{"formula": "ZnRh2O4 (spinel, Fd-3m, 56 atoms per cell, single crystal, X-ray diffraction)", "source": "experimental", "volume of the unit cell [Å³]": 615.4}
{"formula": "FePd3 (cP4, L1_2 type, Pm-3m, Z = 1)", "source": "experimental", "volume of the unit cell [Å³]": 57.11}
{"formula": "C4H4O3N2 (P21/c, Z = 4, 150 K, diffraction)", "source": "experimental", "volume of the unit cell [Å³]": 527.1}
{"formula": "CuH4C2S2N2O2 (Pnma, Z = 4, 295 K, diffraction)", "source": "experimental", "volume of the unit cell [Å³]": 744.8}